DFT results

scandium niobium silicide ScNbSi2 (space group No. 31) | PET-OMAD-S+D3(BJ) (machine-learned potential) | bulk modulus B 145 GPa
K4ScCr2F12 (space group Fdd2) | r2SCAN+U | maximum atomic magnetic moment μ_max 3.09 μ_B | saturation magnetisation μ_0M_s 0.00 T | energy gain of the FM state over the most stable alternative spin configuration -6.4 meV per magnetic atom
CsSb3Te2 (space group No. 8) | r2SCAN+rVV10 with independent particles and HSE06's gap, where absorption reaches 1 per μm (remark: by direct transitions alone, 0.27 eV above the indirect gap) | E(α = 1 μm⁻¹) 1.02 eV
Zn2(NH2)F3 (space group No. 5) | r2SCAN+rVV10 | hydrostatic piezoelectric coefficient d_h 12.2 pC/N | minimum principal strain per unit electric field along the polar axis -8.6 pC/N | max. piezoelectric shear coefficient d_shear 29.5 pC/N | maximum thickness-shear electromechanical coupling coefficient k² 16.4 %
HfNi2B2C (space group No. 139) | r2SCAN | net spin moment 0.00 μ_B/atom
IrTeCl (space group Pmmn) | r2SCAN+D4 | net spin moment 0.00 μ_B/atom
scandium vanadium nickel boride ScVNiB6 (space group No. 51) | r2SCAN | net spin moment 0.00 μ_B/atom
1T-PtSe2 (space group P-3m1) | r2SCAN+rVV10 | ρ_calc 9.23 g/cc | signed distance to the hull of all other phases (positive above) -106 meV per atom | cohesive energy 4.28 eV atom⁻¹ | total DOS at the Fermi energy 0.08 per eV per atom; vs observed: density = 9.53 g/cm³
NaAlS2 (space group P41212) | r2SCAN | ΔH_f -1.41 eV atom⁻¹
magnesium cadmium selenide MgCdSe2 (space group No. 160) | PBEsol | bulk modulus B 50 GPa
Rb2MnTaS4 (space group P4222) | r2SCAN+rVV10 | ΔH_f -1.26 eV atom⁻¹
calcium tantalum vanadium oxide CaTaVO6 (space group No. 1) | r2SCAN+rVV10 | ΔH_f -3.05 eV atom⁻¹
full-Heusler LuPd2Pb | phonons alone in r2SCAN, at 300 K | electronic mean free path ℓ at T = 300 K 3.8 nm
actinium gallium oxide AcGaO3 (space group No. 74) | HSE06 | net spin moment 0.00 μ_B/atom
Ba2NiPoO6 (space group No. 225), pH: 7 | a Pourbaix diagram (r2SCAN+U, with tabulated energies of ions and oxides) | energy above the Pourbaix hull at pH = 7 and E = 1.23 V 0.23 eV atom⁻¹ | atomic fraction lost to dissolution or gas evolution at pH 7 and 1.23 V (excluding O and H) 75 % | Pilling–Bedworth ratio for the O-containing solids formed at pH 7 and 1.23 V 0.3
thallium aluminum telluride Tl2Al4Te9 (space group No. 2) | r2SCAN+rVV10 | net spin moment 0.00 μ_B/atom
Cs3Mn2GeCl9 (space group No. 160) | r2SCAN+rVV10 | average electron effective mass 7.21 m0
GdBO3 (space group No. 11) | r2SCAN+rVV10 (remark: the magnetic order is undecided) | maximum atomic magnetic moment μ_max 6.86 μ_B | saturation magnetisation μ_0M_s 0.00 T | energy gain of the FM state over the most stable alternative spin configuration 0.0 meV per magnetic atom; vs observed: GdBO3 (C2/c): saturation moment per atom = 1.32 μB (powder, 2 K, magnetisation saturated in 9 T)
bismuth zinc telluride Bi2Zn3Te6 (space group No. 157) | r2SCAN+D4 | ΔH_f -0.35 eV atom⁻¹
niobium rhenium silicide NbReSi (space group No. 189) | isotropic Eliashberg theory in PBEsol | superconducting critical temperature T_c from the isotropic Eliashberg equations 7.3 K; vs observed: NbReSi (phase not stated): superconducting temperature = 5.1 K
cuprite Cu2O, P = 16 GPa | WC | calculated band gap 0.74 eV; vs observed: Cu2O (cuprite, Pn-3m) at ambient pressure: band gap = 2.17 eV
lithium rhodium silicide Li3RhSi (space group No. 160) | r2SCAN+rVV10 | net spin moment 0.00 μ_B/atom
CaZrTeO6 (space group No. 7) | HSE06 | calculated band gap 4.56 eV
W2KrS4 (space group No. 187) | r2SCAN+rVV10 | net spin moment 0.00 μ_B/atom